Computed values

According to DFT (r2SCAN), cubic VCa6O8 (space group Fm-3m, no. 225) has a cell volume per atom of 13.8 Å³ per atom. At the MACE-MPA-0 (machine-learned potential) level, SrMgO4 (space group C2) (+1.5% biaxial strain in the (100) plane) shows a cell volume per atom of 12.9 Å³ per atom. According to DFT (r2SCAN), NiCu (space group Pm-3m) has a cell volume per atom of 10.9 Å³ per atom. According to DFT-PBEsol, tetragonal IrZrCa2Sr3 (space group P4/nmm, no. 129) has a cell volume per atom of 38.5 Å³ per atom. At the DFT-PBEsol level, tetragonal ZnNa2O2 (space group I4/mmm, no. 139) shows a cell volume per atom of 14.3 Å³ per atom. At the PET-OMat-S (machine-learned potential) level, monoclinic Ni2Pd2TiZr2As4 (space group Pm, no. 6) shows a cell volume per atom of 16.9 Å³ per atom. According to DFT (LDA), cubic BaKSb (space group F-43m, no. 216) has a cell volume per atom of 43.1 Å³ per atom. At the hybrid DFT (HSE06) level, orthorhombic Ta2O5 (space group Pmmn, no. 59) shows a cell volume per atom of 13.8 Å³ per atom. Measurements on Ta2O5 (Pmmm) find a volume of 12.73 Å³/atom (diffraction). At the r2SCAN-L level, orthorhombic TaZr2N3 (space group Immm, no. 71) shows a cell volume per atom of 11.6 Å³ per atom. At the DFT (r2SCAN) level, Mo6PtGe (space group Pm-3) shows a cell volume per atom of 15.3 Å³ per atom. According to LAK, chalcopyrite MgSiP2 (space group I-42d, no. 122) has a cell volume per atom of 21.0 Å³ per atom. In experiments on it, the volume is 20.65 Å³/atom (diffraction). At the rVV10 level, orthorhombic CoTeI (space group Pmmn, no. 59) (ε_[100] = +0.8%, uniaxial) shows a cell volume per atom of 27.1 Å³ per atom. According to DFT (r2SCAN), orthorhombic FeCrNb (space group Imma, no. 74) has a cell volume per atom of 13.7 Å³ per atom. According to r2SCAN+rVV10, rhombohedral OsRuNaKO6 (space group R-3, no. 148) has a cell volume per atom of 13.3 Å³ per atom. According to hybrid DFT (HSE06), rhombohedral BiHf2As (space group R-3m, no. 166) has a cell volume per atom of 22.6 Å³ per atom. According to DFT (r2SCAN), cubic IrMnTaTi (space group F-43m, no. 216) has a cell volume per atom of 14.8 Å³ per atom.